Simulation summary

La₂Ni₄Cu₅ (Fmmm) was studied in DFT-r2SCAN, where its bulk resistivity times mean free path along the axis where the product is largest equals 25.3 ×10⁻¹⁶ Ω m². Within r2SCAN+rVV10, AgTaS3 (Cmcm) is found to have a cell volume per atom of 18.4 A^3/atom. In the lab, it shows a volume of 18.39 Å³/atom (diffraction). Within DFT-r2SCAN, Ho₂Cu₂O₅ (Pna2₁) is found to have a shortest Cu–O distance of 1.92 Å and a shortest Ho–O distance of 2.20 Å. Within vdW-DF2, rhombohedral antimony telluride is found to have a lowest optical phonon frequency at Γ (imaginary shown as negative) of 18.09 cm⁻¹.